{"formula": "InGaP2 (112) [zincblende (110)] on a CuInSe2 (110) substrate, lattice match 2", "xc": "r2SCAN+rVV10", "work of separation [J m⁻²]": 1.41, "shortest interfacial contact distance [angstrom]": 2.22, "interfacial dipole step Δ_dip [eV]": -0.07}
{"formula": "Ba2LaTaO6", "sg": "C2/m", "xc": "r2SCAN + spin-orbit coupling", "SOC-induced valence-band spin splitting [meV]": 0.00, "valence-band linear Rashba/Dresselhaus spin-splitting coefficient [eV Å]": 0.00, "conduction band spin-splitting energy [meV]": 0.00, "CB spin-splitting coefficient α [eV Å]": 0.00}
{"formula": "Ba4Mg3Ag", "sg": "P4/mmm", "xc": "DFT-r2SCAN", "density of states at the Fermi level [per eV per atom]": 0.96}
{"formula": "triclinic CuAgGa2Se2Te2", "sg": "P1, triclinic", "xc": "PET-OMat-S (machine-learned potential)", "VRH shear modulus G [GPa]": 20.13, "Young's modulus (Voigt–Reuss–Hill average) [GPa]": 53.03, "Poisson's ratio from the Hill-averaged bulk and shear moduli": 0.317, "polycrystalline P-wave velocity [km/s]": 3.672, "S-wave velocity of the polycrystalline material [km/s]": 1.899, "Debye temperature Θ_D from the average sound velocity [K]": 211.2}
{"formula": "Mo5C2", "sg": "C2/c", "xc": "DFT-r2SCAN", "K_0 [GPa]": 298}
{"formula": "rhombohedral Ba3In4O9", "sg": "R-3, rhombohedral", "xc": "MACE-MPA-0 (machine-learned potential)", "mean atomic volume [Å3/atom]": 16.1}
{"formula": "Ta2Nb2W7Mo", "sg": "P3m1", "case": "Hf substituting for Nb (14-fold site), 1 in 6", "xc": "r2SCAN+SOC", "density of states within about 0.4 eV of the Fermi energy [states/eV per atom]": 0.499}
{"formula": "SiO2 (101) (I-42d) on a CaF2 (111) substrate", "xc": "r2SCAN+rVV10", "shortest interfacial contact distance [angstrom]": 1.60}
{"formula": "monoclinic Rb2UCl6", "sg": "P2_1/c, monoclinic", "xc": "r2SCAN+U", "occupation n_4p per Rb atom": 6.0, "occupied Rb 4p band centre relative to the VBM [eV]": -9.78, "occupation n_6d per U atom": 2.2, "occupation n_5f per U atom": 2.8, "occupied U 5f band centre relative to the VBM [eV]": -0.79, "occupation n_3p per Cl atom": 5.4}
{"formula": "MoO3-II", "sg": "P21/m", "case": "-1.5% biaxial strain in the (001) plane", "xc": "HSE06+BSE", "E_b^exc of the direct-exciton ground state [eV]": 0.791, "lowest bright exciton energy [eV]": 3.023, "threshold energy for strong absorption (10 per micrometer) [eV]": 3.233, "reflectivity at 589 nm [%]": 18.64, "refractive index n (λ = 589 nm)": 2.519, "experiment": "unstrained MoO3 (Pnma): refractive index 2.3"}
{"formula": "hexagonal Sc2GeTe", "sg": "P6_3/mmc, hexagonal", "case": "(11-20) face, 4.0 Å slab", "xc": "DFT-HSE06", "calculated band gap E_g [eV]": 1.07}
{"formula": "BaB2S4", "sg": "Cc", "xc": "r2SCAN+rVV10", "mean atomic volume [Å3/atom]": 21.0, "experiment": "volume 20.99 Å³/atom (diffraction)"}